{"formula": "monoclinic In6S7 (hexaindium heptasulfide)", "sg": "P2_1/m", "xc": "GGA-PBEsol", "remark": "doubtful: the gap is so narrow that the bands may be crossed or inverted", "calculated E_gap [eV]": 0.03, "experiment": "band gap 0.64 eV (single crystal, electrical conductivity and Hall coefficient against temperature)"}
{"formula": "orthorhombic CsNa2TeCl", "sg": "Cmcm", "xc": "r2SCAN+rVV10", "effective mass of electrons along the crystallographic c axis [m0]": 0.25, "electron effective mass along [100] [m0]": 0.29, "m_e* along b [m0]": 0.40}
{"formula": "cubic TlRa2SbO6", "sg": "Fm-3m", "xc": "HSE06 hybrid DFT", "calculated direct band gap [eV]": 0.75, "calculated E_g^SOC [eV]": 0.74, "calculated smallest same-k valence-to-conduction gap with SOC [eV]": 0.74}
{"formula": "monoclinic Cs3Au2O4", "sg": "C2", "xc": "r2SCAN meta-GGA", "effective mass of electrons [m0]": 7.80}
{"formula": "tetragonal Sr2Sc2Sb2S", "sg": "I4/mmm", "xc": "r2SCAN+rVV10", "Sr 4d partial density of states at the Fermi level per eV per Sr atom": 0.73, "Sc 3d partial density of states at the Fermi level per eV per Sc atom": 1.44, "Sb 5s partial density of states at the Fermi level per eV per Sb atom": 0.008, "Sb 5p partial density of states at the Fermi level per eV per Sb atom": 0.091, "S 3p partial density of states at the Fermi level per eV per S atom": 0.060}
{"formula": "Ba6SeS5", "sg": "C2/m", "xc": "r2SCAN+rVV10", "ΔE(VB1–VB2) [eV]": 0.00}
{"formula": "tetragonal Mg3Au4", "sg": "I4/mmm", "xc": "r2SCAN meta-GGA", "D(E_F) [per eV per atom]": 0.27}
{"formula": "Rb2TeF4Br2", "sg": "I4/mmm", "xc": "r2SCAN meta-GGA", "lowest optical phonon frequency at Γ (imaginary shown as negative) [cm-1]": 31.07, "⟨ε_∞⟩": 2.837, "n_∞ (orientational average)": 1.684, "birefringence (n_e − n_o)": 0.486}